Computed values

| formula | symmetry | case | method | remark | result | expt. |
|---|---|---|---|---|---|---|
| AgZnGaS3 | Cm | Sr-on-Ag substitution | r2SCAN with HSE06 band edges | - | transition level above valence band (+1/0) 1.90 eV; transition level below conduction band (+1/0) 0.03 eV | - |
| a-Si:H (76 at.% Si and 24 at.% H, 2.041 g/cc) | - | - | r2SCAN+rVV10 | a learned potential made the glass; this method failed its lab check; its conductivities tend to be low | Allen-Feldman thermal conductivity (100 K) 0.346 W/(m K); Allen-Feldman thermal conductivity (150 K) 0.445 W/(m K); Allen-Feldman thermal conductivity (200 K) 0.502 W/(m K); Allen-Feldman thermal conductivity (250 K) 0.538 W/(m K); Allen-Feldman thermal conductivity (400 K) 0.586 W/(m K); Allen-Feldman thermal conductivity (500 K) 0.599 W/(m K) | - |
| La6Sb5S | C2/m | - | r2SCAN+rVV10 | - | electrons per atom (filled shells, La 5d) 2.0; electrons per atom (filled shells, La 4f) 0.2; band centre from the Fermi level (filled shells, La 4f) -1.78 eV; electrons per atom (filled shells, Sb 5s) 1.5; band centre from the Fermi level (filled shells, Sb 5s) -8.97 eV; electrons per atom (filled shells, Sb 5p) 3.7 | - |
| sulvanite-type copper tantalum telluride | - | temperature: 600, bands: hse06, carriers: holes, doping: 19 | perturbation theory (r2SCAN) | - | electronic permittivity, as AMSET was given it 8.4 | - |
| P-3m1 Ta2C(10-10) on F-43m BAs(110) | - | - | r2SCAN+rVV10 | - | shortest distance across 2.14 Å; interface dipole -0.37 eV | - |
| MgAu14Sn | Amm2 | - | DFT-r2SCAN | - | resistivity times mean free path along worst axis 14.7 ×10⁻¹⁶ Ω m² | - |
| KAg2CuCl6 | P1 | - | r2SCAN+U+rVV10 | - | nearest neighbours (Cu–Cl) 2.24 Å; nearest neighbours (Ag–Cl) 2.46 Å; nearest neighbours (K–Cl) 3.03 Å | - |
| spiroffite-type Co2Te3O8 | - | - | r2SCAN+U | - | bulk modulus 53 GPa | bulk modulus = 40 GPa (powder, synchrotron X-ray diffraction in neon) |
| AuInTe2 | P1 | -1.6% (001) biaxial strain | DFT-r2SCAN | without LO-TO splitting | top optical phonon 193 cm-1 | - |
| sodium tetraiodoaluminate (NaAlI4) | Pnma | - | r2SCAN+rVV10 | - | mean Bader basin volume (Na) 11.0 Å³; mean Bader basin volume (Al) 6.7 Å³; mean Bader basin volume (I) 54.1 Å³ | - |
| FeB-type thorium monosilicide | - | - | PET-MAD (a learned potential that was trained on r2SCAN), at its own relaxed structure and not DFT's | - | energy of formation -0.8 eV/atom | formation enthalpy = -128 kJ/mol (orthorhombic, 298 K) |
| LiCdInSe3 | Cm | -1.2% biaxial strain in the (001) plane | DFT-PBEsol | - | energy relative to the unstrained cell 1.250 meV/atom; mean in-plane stress, positive in tension -0.632 GPa | - |
| AgZn2F5 | Cmcm | free carriers (electrons) | HSE06 + spin-orbit coupling | - | highest power factor over relaxation time (300 K) 2.9 ×10¹⁰ W/(m K² s); highest power factor over relaxation time (600 K) 8.1 ×10¹⁰ W/(m K² s); highest power factor over relaxation time (900 K) 15 ×10¹⁰ W/(m K² s) | - |
| copper germanate (CuGeO3) | R-3 | (10-11) surface plane, Cu termination above 2 O, from the bulk band edges | DFT-r2SCAN | - | surface electron affinity 4.9 eV | - |
| MgHfZnGa | Pmmm | on the lattice of MgTiZnGa | DFT-HSE06 | - | calculated band gap 0.0 eV | - |
| Na2TlSbBr6 | R3 | - | r2SCAN+rVV10 | - | field gradient Vzz (Tl) 3.23 ×10²¹ V/m²; field gradient's asymmetry (Tl) 0.00; field gradient Vzz (Sb) -1.13 ×10²¹ V/m²; field gradient's asymmetry (Sb) 0.00; quadrupole coupling size (Sb) 14.8 MHz; highest NQR line (Sb) 4.44 MHz | - |
| chalcopyrite BeSnAs2 | I-42d | T = 600 K | DFT-r2SCAN | - | lattice thermal conductivity (a) 12 W/(m K); lattice thermal conductivity (b) 12 W/(m K); lattice thermal conductivity (c) 11 W/(m K) | - |
| ScAl3C3 | P63/mmc | - | DFT-r2SCAN | - | energy of formation -0.5 eV/atom | - |
| diindium tritelluride (In2Te3) | C2/m | - | r2SCAN+rVV10 | - | energy of formation -0.4 eV/atom | In2Te3 (F-43m): formation enthalpy = -191.7 kJ/mol |
| MoFeP | Pnma | - | DFT-r2SCAN | - | field gradient Vzz (P) 0.45 ×10²¹ V/m²; field gradient's asymmetry (P) 1 | - |
| Cs2KSbBr6 | P21/c | - | r2SCAN+rVV10 | - | quadrupole coupling size (K) 0.620 MHz; highest NQR line (K) 0.321 MHz; field gradient Vzz (Sb) -0.80 ×10²¹ V/m²; field gradient's asymmetry (Sb) 0.50; quadrupole coupling size (Sb) 10.5 MHz; highest NQR line (Sb) 3.02 MHz | - |
| HfGeTe | P4/nmm | neutral Ge vacancy, Ge-rich | DFT-r2SCAN | - | unrelaxed formation energy 2.03 eV | - |
| Ca3AsCl3 | Pm-3m | As on Cl's site | r2SCAN+rVV10 with HSE06 band edges | - | zero phonon line (electron capture at charge 0) 1.91 eV; relaxation energy (electron capture at charge 0) 0.47 eV; mean phonon energy (electron capture at charge 0) 26 meV; lower bound on the Huang Rhys factor (electron capture at charge 0) 17.9; classical barrier to nonradiative capture (electron capture at charge 0) 1.11 eV; emission peak if radiative (electron capture at charge 0) 1.44 eV | - |
| SbAs3Te6 | P21/m | - | r2SCAN+rVV10 | - | bulk modulus 25 GPa | - |